crystal	space group	system	method	remark	magnetic moment per atom [μB/atom]	experiment
Y3SbTe2	P-3m1	-	r²SCAN+rVV10	-	0.00	-
CuSi23O48	#1	-	r²SCAN	the magnetic order is undecided	0.04	-
EuCuTeO6	#163	-	r²SCAN	-	0.00	-
PdNi2Al	#123	-1.5% [001] uniaxial strain, lateral dimensions fixed	rSCAN	-	0.20	-
cubic Y2O3	Ia-3	-	r²SCANh	-	0.00	-
HfFeB3	#63	-	r²SCAN	-	0.00	-
Na2UF6	Immm	-	LDA+U	-	0.22	-
Sc3CoRh2	#123	-	r²SCAN	-	0.06	-
Ca30FeVO32	P4/mmm	-	r²SCAN+U	the magnetic order is undecided	0.11	-
CrCu3	#221	at the lattice parameters of CrIr3	BLYP	-	1.07	-
Mn2MoAl	P4/mmm	-	r²SCAN	-	1.34	-
Ba4CaCu2Cr4F28	C2	-	r²SCAN+U	-	0.21	-
FeThF6	I4/mmm	-	r²SCAN+U	-	0.50	-
Fe4Al3	#1	-	r²SCAN	the magnetic order is undecided	0.00	-
EuPtGe3	#107	-	LDA (VWN)	-	1.36	saturation moment per atom 1.3 μB (BaNiSn3-type tetragonal, single crystal, in a saturating field, 1.85 K, magnetisation)
LiMg2Al2PTe4	#9	-	r²SCAN	-	0.00	-
BaTaRhO6	#149	-	HSE06	-	0.22	-
orthorhombic PdS2	#61	-	r²SCAN	-	0.00	-
Cs4Pa3UO12	Im-3m	-	r²SCAN	-	0.05	-
Na2MnS2	#72	-	LDA	not the ground state	1.00	-
Mg4VO5	I4/m	-	r²SCAN+U	-	0.00	-
CaOsRuO6	#149	at the lattice parameters of SrOsRuO6	LAK	-	0.00	-
Ag2Cu2O3	#141	-	r²SCAN	-	0.00	-
V2ZrS4Te2	#164	-	rev-vdW-DF2	-	0.23	-